Calculated properties

- Zr₂TeSe₂ (C2/c, No. 15): r2SCAN meta-GGA volume 24.8 Å³/atom
- PbHg2S3 (P3m1), on the lattice of PbCd2S3: DFT (PBEsol) mean electron effective mass 0.15 m_e
- Ni₅AlSe₂ (I4/mmm, No. 139), ε_biax = +2.25% in the (001) plane: TASK reflectance at 589 nm 56.12 %, refractive index at 589 nm 2.611, extinction coefficient at 589 nm 3.281, refractive index at 193 nm 1.843, extinction coefficient at 193 nm 1.399
- GaAl₃N₄ (Pm, No. 6), (010) surface, Al₂N₂-terminated, with GaAlN₂ beneath, from the bulk band edges: r2SCAN meta-GGA surface ionization energy 6.12 eV
- Ba₄CrPa₃O₁₂ (Im-3m, No. 229): r2SCAN meta-GGA bulk modulus 133 GPa
- Zn3Si2GeP6 (C2): r2SCAN meta-GGA volume 19.2 Å³/atom
- C2/c clinoferrosilite (FeSiO₃): r2SCAN+U largest spin moment within a sphere 3.51 μB
- ZnCoTeO₆ (P-31c, No. 163): r2SCAN+U bulk modulus 155 GPa
- RbAgPuSe2S (P21/m): r2SCAN+rVV10 mean Bader basin volume (Rb) 28.2 Å³, mean Bader basin volume (Ag) 20.0 Å³, mean Bader basin volume (Pu) 19.5 Å³, mean Bader basin volume (Se) 35.1 Å³, mean Bader basin volume (S) 30.2 Å³
- InSb₂S₄Cl (C2/m, No. 12): HSE06 hybrid DFT calculated band gap 2.29 eV; vs experimental value: band gap 1.8 eV (UV-vis diffuse reflectance)
- LiInSnCl₆ (P-31c, No. 163): r2SCAN+rVV10 energy above hull 23 meV/atom, cohesive energy 3.24 eV/atom, density 3.37 g/cm³, formation energy with spin-orbit coupling -1.500 eV/atom
- ZnBe2S3 (Fdd2), Zn vacancy: r2SCAN with HSE06 band edges (remark: further charges may be stable) unpaired electrons (charge +2) 0.00, unpaired electrons (charge -1) 1, unpaired electrons (charge -2) 0.00
- Zr₄Fe₄Si₇ (I4/mmm, No. 139): r2SCAN meta-GGA highest mode slope 4.4 cm-1/GPa, highest mode Gruneisen parameter 1.52, least Gruneisen parameter of modes from 50 cm-1 1.1, bulk modulus 157 GPa
- NbFeNiGa (I-4m2, No. 119), (100) surface, film 3.8 angstroms in thickness: r2SCAN+rVV10 work function 4.08 eV
- TiZrTa₂Ge₂ (I4mm, No. 107): r2SCAN-L density of states within about 0.2 eV of the Fermi level 0.510 states/eV per atom
- Ca2Pt2Ge (C2/c): r2SCAN meta-GGA nearest neighbours (Pt–Ge) 2.54 Å, nearest neighbours (Ca–Pt) 3.03 Å
- Au₄In₃ (I4/mmm, No. 139): r2SCAN meta-GGA states at Fermi level with spin-orbit coupling 0.26 per eV per atom
- MgMoO4 (Cmcm): r2SCAN meta-GGA shear modulus 43.9 GPa, Young's modulus 108 GPa, Poisson ratio 0.22, density 3.90 g/cm³, hydrostatic bulk modulus 60.8 GPa, universal anisotropy index 0.43
- CaCuScTe₂Se (Cmcm, No. 63): r2SCAN meta-GGA shear modulus 28.8 GPa, Young's modulus 72.9 GPa, Poisson ratio 0.27, density 5.42 g/cm³, hydrostatic bulk modulus 52.3 GPa, universal anisotropy index 0.30
- Mg7Si4O14(OH)2 (C2): r2SCAN0 lattice constant a 10.123 Å, lattice constant b 11.526 Å, lattice constant c 5.635 Å, cell angle β 126.35 degrees
- HfTiGe₂O₈ (Cmm2, No. 35): r2SCAN meta-GGA volume 10.4 Å³/atom
- ZrPd₅Ge (P4/mmm, No. 123): r2SCAN meta-GGA density 10.23 g/cm³, energy above competing phases -7 meV/atom, cohesive energy 5.01 eV/atom, states at Fermi level 0.25 per eV per atom
- BaPo(BO₃)₂ (R-3, No. 148): r2SCAN meta-GGA quadrupole coupling size (O) 4.26 MHz, highest NQR line (O) 1.14 MHz
- SrVAsO₆ (P-31c, No. 163): r2SCAN meta-GGA nearest neighbours (As–O) 1.83 Å, nearest neighbours (V–O) 1.87 Å, nearest neighbours (Sr–O) 2.53 Å